DFT results

ZrTe₃O₈ (#206)
functional: r2SCAN+D4
V/N: 15.0 Å3/atom
experimental value: volume 15.06 Å³/atom (293 K, diffraction)

MgLaH₅ (#63)
functional: DFT-r2SCAN
V/N: 9.9 Å3/atom

B₂CSe (#122)
functional: DFT-r2SCAN
V/N: 9.9 Å3/atom

Cd2Si3GeO10 (P-1)
functional: DFT-PBEsol
V/N: 10.4 Å3/atom